A15 IrV3, ε_biax = +1.2% in the (110) plane by DFT-r2SCAN -> volume per atom 13.7 Å^3/atom; vs lab value: unstrained IrV3 (Pm-3n): volume = 13.70 Å³/atom (diffraction)
Heusler Ru2TaGa in Fm-3m, (331) surface by DFT-r2SCAN -> surface energy γ 2.97 J/m²
Co3AgCu2 in Cm, Ru substituting for Co (next to 4 Ag, 5 Co and 3 Cu), 1 in 18 by DFT-PBEsol -> lattice parameter a 13.30 Å, b 2.569 Å, lattice parameter c 4.456 Å, ⟨dNN⟩ (dopant site, 12-fold coordination) 2.598 Å, change in average atomic volume 0.929 %
BaGeSb in #187 by r2SCAN+rVV10 -> reflectance at a wavelength of 450 nm 49 %, reflectance at a wavelength of 550 nm 39 %, reflectance at a wavelength of 633 nm 35 %, reflectance at a wavelength of 650 nm 34 %
MgN2Ti in #122, neutral point defect Va_N, N-rich chemical potentials by DFT-r2SCAN -> ΔEf 4.30 eV
PtRh5Zr2 in #55 by DFT-r2SCAN -> interband imaginary permittivity ε″ at 0.5 eV 18, interband imaginary permittivity ε″ at 0.75 eV 33, interband imaginary permittivity ε″ at 1 eV 53, interband imaginary permittivity ε″ at 1.25 eV 39, interband imaginary permittivity ε″ at 1.5 eV 31, interband imaginary permittivity ε″ at 2 eV 15
In2Ir2MgNb3Ni in #38 by DFT-r2SCAN -> volume per atom 16.6 Å^3/atom
MgPbSnTe3 in #44 by DFT-r2SCAN (remark: without LO-TO splitting) -> ω_max(Γ) 179 cm⁻¹
P3SSe4Y8 in #166 by DFT-r2SCAN -> volume-normalised absorption cross-section of a small spherical particle in water over 400–700 nm 19 μm²/μm³, volume-normalised absorption cross-section of a small spherical particle in water over 700–1350 nm 19 μm²/μm³
Ba2S6TiU in #12 by DFT-HSE06 -> computed direct gap Eg^dir 1.07 eV
B2CuO6Yb2 in #12 by DFT-r2SCAN -> plasma energy 0.55 eV, rms Fermi velocity ⟨v_F²⟩^(1/2) 0.28 ×10⁵ m/s, figure of merit ρ0λ 60.0 ×10⁻¹⁶ Ω m², smallest principal plasma frequency 0.31 eV, plasma frequency along the direction where it is highest 0.79 eV, ρλ product along the best axis 36.1 ×10⁻¹⁶ Ω m²
Al8Au4CaSi in #139 by DFT-r2SCAN -> Au 5d electron count per atom (filled states) 9.5, occupied Au 5d band center relative to the Fermi level -6.25 eV, Al 3p electron count per atom (filled states) 2.3, occupied Al 3p band center relative to the Fermi level -3.89 eV, Si 3p electron count per atom (filled states) 3.4, occupied Si 3p band center relative to the Fermi level -3.33 eV
PaPt2Ru in #123 by DFT-r2SCAN -> interband imaginary permittivity ε″ at 3 eV 23, interband imaginary permittivity ε″ at 5 eV 14
CaF6LiMn in #15 by r2SCAN+U -> magnetic moment at the Mn site 3.27 μ_B
Co5NbRu4Ta2 in #6, neutral point defect Va_Ru (next to 6 Co, 1 Nb, 2 Ru and 3 Ta), 24 atoms/cell by DFT-PBEsol -> electronic density of states near the Fermi level (within about 0.4 eV) 1.137 states/eV per atom
ScRhPd2 in P4/mmm by DFT-HSE06 -> lowest zone-centre optic mode frequency (negative when imaginary) 133.4 cm⁻¹
B4Cr in #71, neutral point defect Va_B, B-rich chemical potentials by DFT-r2SCAN -> ΔEf 2.77 eV
Ag2F6MgSr in #14 by DFT-r2SCAN -> bandgap pressure coefficient αP 0.3 meV/GPa, computed band-gap deformation potential dE_g/d ln V -0.02 eV, computed slope of the minimum direct gap vs. ln(V/V0) -0.35 eV, bulk modulus (K) 74.1 GPa
GeMg6O8 in #225, n-type conduction by HSE06+SOC -> Seebeck coefficient at 300 K and a carrier concentration of 1e+18 cm⁻³ -366 μV K⁻¹, Seebeck coefficient at 300 K and a carrier concentration of 1e+19 cm⁻³ -179 μV K⁻¹, Seebeck coefficient at 300 K and a carrier concentration of 1e+20 cm⁻³ -51 μV K⁻¹
Ba2S4Ti in #62, point defect Ta_Ti, at the allowed chemical potentials that minimize its formation energy by r2SCAN+rVV10 with HSE06 band edges (remark: further charges may be stable) -> E_f(q = +1, EF = E_VBM) -1.39 eV, E_f(q = 0, EF = E_VBM) 1.22 eV
N2NbY in #62 by vdW-DF3-opt2 -> electronic density of states near the Fermi level (within about 0.4 eV) 0.277 states/eV per atom
GaPSr in #156 by PET-OMAD-S (machine-learned potential) -> lowest zone-centre optic mode frequency (negative when imaginary) 127.5 cm⁻¹
Ba4CrO12Ta3 in #229 by r2SCAN+U -> position of the reflectivity dip 710 nm, reflectivity at the dip 2 %
pyroxene Ge2NaO6V by r2SCAN+U -> mean atomic spin moment of vanadium including its induced spin density 2 μ_B